formula	symmetry	case	experimental value	method	remark	result
tetragonal Y<sub>2</sub>Pd<sub>3</sub>CuAl<sub>4</sub>	P-4m2	-	-	r2SCAN	-	ε<sub>2</sub> at 3 eV excluding the intraband (Drude) term 4.4; ε<sub>2</sub> at 5 eV excluding the intraband (Drude) term 7.6
tetragonal CaHfZn<sub>2</sub>	P4/mmm	-	-	r2SCAN	-	L* 78; a* coordinate in CIELAB color space -3; CIELAB b* 2; CIELAB chroma 3
tetragonal NaGaGeO<sub>4</sub>	I-4	-	-	HSE06	-	unit-cell parameter a 5.092 Å; lattice constant c 7.852 Å; D<sub>calc</sub> 3.741 g/cc; average nearest-neighbor distance 1.852 Å
orthorhombic CrRe<sub>3</sub>Fe<sub>2</sub>Al<sub>2</sub>	Fmmm	-	-	AM05	-	near-Fermi-level density of states (DOS, window half-width ≈ 0.4 eV) 0.985 states/eV per atom
La2SnBi5	Cmmm	-	-	r²SCAN+rVV10	-	elastic stiffness constant C<sub>11</sub> 64.4 GPa; elastic stiffness constant C<sub>12</sub> 55.9 GPa; elastic stiffness constant C<sub>13</sub> 53.3 GPa; elastic stiffness constant C<sub>22</sub> 69.2 GPa; elastic stiffness constant C<sub>23</sub> 53.2 GPa; elastic stiffness constant C<sub>33</sub> 66.7 GPa
CrNi3S4	P-43m	-	-	r2SCAN	-	lowest zone-center optical phonon frequency (negative if imaginary) 106.7 1/cm
rock-salt CsF	Fm-3m	on the r2SCAN structure	-	DD-r²SCANH with spin-orbit coupling	-	calculated smallest direct gap 10.33 eV
Mg2Au5Ge	Cmmm	-	-	r2SCAN	-	mean ε2 over 800–2500 nm (interband only, no Drude term) 59
tetragonal Ba<sub>2</sub>AlO<sub>3</sub>Cl	P4/nmm	-	-	PBEsol	-	lowest zone-center optical phonon frequency (negative if imaginary) 41.65 1/cm; mean electronic dielectric constant ε<sub>∞</sub> 3.961; static refractive index n(0) averaged over directions 1.990; signed birefringence (n<sub>ε</sub> − n<sub>ω</sub>) -0.012
normal spinel MgAl<sub>2</sub>O<sub>4</sub>	-	Mg antisite on the Al site	-	DD-RSH-CAM	further charges may be stable	charge-state transition level (1+/0) referenced to the VBM 1.92 eV; charge-state transition level (1+/0) under the CBM 7.38 eV; charge-state transition level (0/1-) referenced to the VBM 2.41 eV; charge-state transition level (0/1-) under the CBM 6.89 eV
C10H8FNO4	P-1	-	volume 10.18 Å³/atom (293 K, diffraction)	r²SCAN+rVV10	-	atomic volume 9 Å³/atom
tetragonal SrPtGe<sub>3</sub>	I4mm	-	-	optB88-vdW	-	lowest zone-center optical phonon frequency (negative if imaginary) 81.03 1/cm
tetragonal VFeGa	I4mm	-	-	r2SCAN	-	NN V–Fe separation 2.47 Å; NN Fe–Ga separation 2.58 Å
hexagonal Y<sub>3</sub>PdPt<sub>2</sub>In<sub>3</sub>	P-62m	-	-	r2SCAN	-	ε<sub>2</sub> at 0.5 eV excluding the intraband (Drude) term 30; ε<sub>2</sub> at 0.75 eV excluding the intraband (Drude) term 23; ε<sub>2</sub> at 1 eV excluding the intraband (Drude) term 22; ε<sub>2</sub> at 1.25 eV excluding the intraband (Drude) term 26; ε<sub>2</sub> at 1.5 eV excluding the intraband (Drude) term 18; ε<sub>2</sub> at 2 eV excluding the intraband (Drude) term 17
trigonal TlCrTe<sub>2</sub>	P-3m1	-	-	r²SCAN+SOC	-	magnetocrystalline anisotropy constant 1.17 MJ/m³; magnetocrystalline energy 0.83 meV per magnetic atom
tetragonal CaMg<sub>4</sub>Zn<sub>2</sub>	P4<sub>2</sub>/mnm	-	-	r²SCAN+rVV10	-	atomic volume 22 Å³/atom